Simulation summary

When RbTlO2 (space group #166) is calculated with PET-OMAD-S (machine-learned potential), the min. optical phonon freq. at Γ (imag. as negative) is 71.09 cm-1, the coefficient of linear expansion at 300 K averaged over the three principal axes is 16.09 ×10⁻⁶ K⁻¹, the linear thermal expansivity normal to the c-axis at 300 K is 15.94 ×10⁻⁶ K⁻¹, the linear thermal expansion coefficient parallel to the c axis at 300 K is 16.39 ×10⁻⁶ K⁻¹, the heat-capacity-weighted average of the mode Grüneisen parameters at 300 K is 1.681 and the C_p at 300 K is 92.36 J/(mol K).
When YVO4 (space group I41/amd) is calculated with PET-OMAD-S (machine-learned potential), the min. optical phonon freq. at Γ (imag. as negative) is 102.3 cm-1, the coefficient of linear expansion at 300 K averaged over the three principal axes is 4.078 ×10⁻⁶ K⁻¹, the heat-capacity-weighted average of the mode Grüneisen parameters at 300 K is 0.681, the C_p at 300 K is 112.26 J/(mol K) and the S_298.15 is 116.16 J/(mol K). In experiments on it, the linear thermal expansion coefficient is 7.3 10⁻⁶/K and the heat capacity is 104 J/(mol K) (single crystal, 300 K).
When SrHgPb (space group #186) is calculated with PET-OMAD, quasi-harmonic to first order, at constant pressure (on a structure that the potential relaxed and DFT didn't), the heat capacity at constant pressure at 300 K by a learned potential is 77.7 J/(mol K).
We ran PET-OMAD-S (machine-learned potential) on NiAl3 (space group #187) and found that its min. optical phonon freq. at Γ (imag. as negative) is 111.3 cm-1, its coefficient of linear expansion at 300 K averaged over the three principal axes is 22.64 ×10⁻⁶ K⁻¹, its linear thermal expansivity normal to the c-axis at 300 K is 28.05 ×10⁻⁶ K⁻¹, its linear thermal expansion coefficient parallel to the c axis at 300 K is 11.81 ×10⁻⁶ K⁻¹, its heat-capacity-weighted average of the mode Grüneisen parameters at 300 K is 2.794 and its C_p at 300 K is 94.64 J/(mol K).
We ran r2SCAN, quasi-harmonic to first order, at constant pressure, with the electrons' part, if any on YPtIn (space group #189) and found that its constant-pressure heat capacity C_p at 300 K computed with the r2SCAN functional is 75.9 J/(mol K).
We ran PBEsol on altaite (PbTe) (at 3 GPa) and found that its coefficient of linear expansion at 300 K averaged over the three principal axes is 12.31 ×10⁻⁶ K⁻¹, its heat-capacity-weighted average of the mode Grüneisen parameters at 300 K is 1.661, its C_p at 300 K is 50.12 J/(mol K) and its S_298.15 is 103.26 J/(mol K). Experimentally, PbTe (Fm-3m) at ambient pressure has a linear thermal expansion coefficient of 19.8 10⁻⁶/K (300 K), a Grüneisen parameter of 2 (approximate value) and a standard entropy of 110.5 J/(mol K) (298 K). Experimentally, PbTe (NaCl type, Fm-3m) at ambient pressure has a heat capacity of 50.7 J/(mol K) (300 K).
We ran PET-OMAD, quasi-harmonic to first order, at constant pressure (on a structure that the potential relaxed and DFT didn't) on Pd2Cd2In (space group P4/mbm) and found that its heat capacity at constant pressure at 300 K by a learned potential is 126.5 J/(mol K).
We ran PBEsol, harmonic on K2PdAs2 (space group #63) and found that its upper bound over lower bound of the lowest phononic bandgap from DFT-PBEsol (taken as 1 without a gap) is 1.14, its PBEsol zero-point energy is 22.5 meV atom⁻¹ and its vibrational entropy at 298 K (PBEsol) is 212.5 J/(mol K).